Calculations on RbZn4(BO3)3 (P2/c) with DFT (r2SCAN) yield an elastic constant (C46) of 5.4 GPa.
With r2SCAN + SOC, we obtain for MnGe2Te2F2 (P-4m2) a magnetic anisotropy constant of -0.48 MJ/m³ and a magnetic anisotropy energy of -0.44 meV per magnetic atom.
With hybrid DFT (HSE06), we obtain for SrMn2Sn2 (I4/mmm) (remark: doubtful: the cell is unstable against strain in DFT) a shear modulus (Hill average) of 30.49 GPa, a Young's modulus (Hill average) of 75.39 GPa, a Poisson's ratio (Hill average) of 0.236, a longitudinal speed of sound in a polycrystal of 3.989 km/s, a transverse speed of sound in a polycrystal of 2.344 km/s and an elastic Debye temperature of 261.0 K.
With DFT (r2SCAN), we obtain for RhPt6Ge (Cmcm) a bulk modulus of 241 GPa.
With DFT (r2SCAN), we obtain for La3Co (Pnma) a mean Bader basin volume (La) of 31.4 Å³ and a mean Bader basin volume (Co) of 25.5 Å³.
With DFT (r2SCAN), we obtain for the (121) facet of RuBe4 (I4/m) a work function of 5.06 eV.
With DFT (PBEsol), we obtain for Sc2GeMoO8 (I-4) an elastic constant C11 of 328.9 GPa, an elastic constant C12 of 148.2 GPa, an elastic constant C13 of 94.44 GPa, an elastic constant C33 of 256.7 GPa and an elastic constant C44 of -1.65 GPa.
With revPBE, we obtain for InNbO4 (P2/c) an elastic constant C33 of 255 GPa, an elastic constant C44 of 60.7 GPa and an elastic constant C66 of 35.4 GPa.
Calculations on RbK5P2 (P3m1) with PET-OMat-S+D3(BJ) (machine-learned potential) yield a lowest optical phonon at the zone centre (negative if imaginary) of 52.68 cm⁻¹.
With r2SCAN+U, we obtain for CrTaO4 (P2/m) a volume of 11.4 Å³/atom.
With DFT (r2SCAN), we obtain for Hf3As (C2/c) a states at the Fermi level of 0.50 per eV per atom.
With DFT (r2SCAN), we obtain for Ba2GaGeN (P2_1/m) a volume of 28.2 Å³/atom. When it is measured, the volume is 26.90 Å³/atom (diffraction).
Calculations on MnCo2Pt (P4/mmm) with DFT (r2SCAN) yield a lowest optical phonon at the zone centre (negative if imaginary) of 139.7 cm⁻¹.
With DFT (r2SCAN), we obtain for SrAu2Si2 (P4/nmm) a resistivity times mean free path along worst axis of 20.7 ×10⁻¹⁶ Ω m².
Calculations on RaNiAtO6 (C2) with r2SCAN+U yield a mean Bader charge (Ra) of 1.75 e, a mean Bader charge (Ni) of 1.48 e, a mean Bader charge (At) of 3.26 e and a mean Bader charge (O) of -1.08 e.
With r2SCAN+rVV10, we obtain for C4H10CdN6OS2 (P2/c) a bulk over shear modulus of 2.49, a longitudinal sound speed of 3.63 km/s, a transverse sound speed of 1.85 km/s, a mean sound speed of 2.08 km/s, a Debye temperature of 277 K and a minimum lattice thermal conductivity of 0.82 W/(m K).
With DFT (r2SCAN), we obtain for Sr2MgZn4Si3 (P-4m2) a nearest neighbours (Zn–Si) of 2.47 Å, a nearest neighbours (Mg–Zn) of 2.64 Å and a nearest neighbours (Sr–Si) of 3.22 Å.
With DFT (PBEsol), we obtain for CdHg3Zn2Se6 (Cm) a transverse speed of sound in a polycrystal of 1.583 km/s and an elastic Debye temperature of 177.9 K.
With DFT (r2SCAN), we obtain for Cu2ZnGeSe2S2 (Pmn21) a mean on site force constant (Cu) of 66 N/m, a mean on site force constant (Zn) of 98 N/m, a mean on site force constant (Ge) of 213 N/m, a mean on site force constant (Se) of 143 N/m and a mean on site force constant (S) of 154 N/m.
Calculations on VPdS2 (P-6m2) with PET-OMat-S (machine-learned potential) yield a lowest optical phonon at the zone centre (negative if imaginary) of 96.73 cm⁻¹.
With r2SCAN+U, we obtain for FeGaSbO6 (C2/c) a field gradient Vzz (Sb) of -7.57 ×10²¹ V/m², a field gradient's asymmetry (Sb) of 0.70, a quadrupole coupling size (Sb) of 99.4 MHz and a highest NQR line (Sb) of 27.6 MHz.
With r2SCAN shifted to the HSE06 gap, we obtain for YCuS2 (P2_1/c) a computed onset above band gap of 0.05 eV, an onset of direct absorption at 10 per μm of 2.89 eV, a direct absorption at 589 nm of 0.00 per μm and an efficiency of an ideal solar cell 0.5 μm thick by direct absorption of 15.8 %.
Calculations on ZrPtPd2 (Cmcm) with DFT (PBEsol) yield an elastic Debye temperature of 339.7 K.
Calculations on CeBeH5 (Imm2) with DFT (r2SCAN) yield a resistivity times mean free path along worst axis of 138 ×10⁻¹⁶ Ω m² and a spin polarisation of current of -8 %.
With r2SCAN+rVV10, we obtain for Rb3SnBr7 (Cm) an energy above hull of 87 meV/atom, a cohesive energy of 2.90 eV/atom, a density of 3.78 g/cm³ and a formation energy with spin-orbit coupling of -1.416 eV/atom.
Calculations on CsCl-type PuTe with r2SCAN+rVV10 yield a plasma frequency of 2.02 eV, a rms Fermi velocity of 2.01 ×10⁵ m/s, a resistivity times mean free path of 25.9 ×10⁻¹⁶ Ω m² and a spin polarisation of current of 100 %.
Calculations on the (010) facet of Hf2IrAl3 (Ama2) with DFT (r2SCAN) yield a work function of 4.07 eV.
With DFT-LDA, we obtain for CrPt3 (Pmmn) (remark: not the ground state) a density of states within about 0.2 eV of the Fermi level of 1.351 states/eV per atom, a spin polarisation near the Fermi level of 51.74 % and a largest spin moment on one atom of 1.753 μB. As measured, CrPt3 (Pm-3m) has an ordered moment of 2.22 μB (for Cr, 300 K, ordered alloy).
Calculations on Ti5Se4 (I4/m) with DFT (r2SCAN) yield a field gradient Vzz (Se) of 3.33 ×10²¹ V/m² and a field gradient's asymmetry (Se) of 0.28.
With DFT (r2SCAN), we obtain for a TaV/amorphous SiO2 stack (remark: a learned potential made the glass) an effective work function of 4.152 eV, a work function of the parted electrode of 3.930 eV and a unrelaxed work of separation of 2.381 J/m².
With DFT (r2SCAN), we obtain for LiRh(CO3)2 (R-3) a hole mass (in the ab plane) of 5.9 m_e and a hole mass (along c) of 10 m_e.
Calculations on K3LiCu2F9 (P-3m1) with DFT (r2SCAN) yield a mean Bader charge (K) of 0.89 e, a mean Bader charge (Li) of 0.92 e, a mean Bader charge (Cu) of 1.59 e and a mean Bader charge (F) of -0.75 e.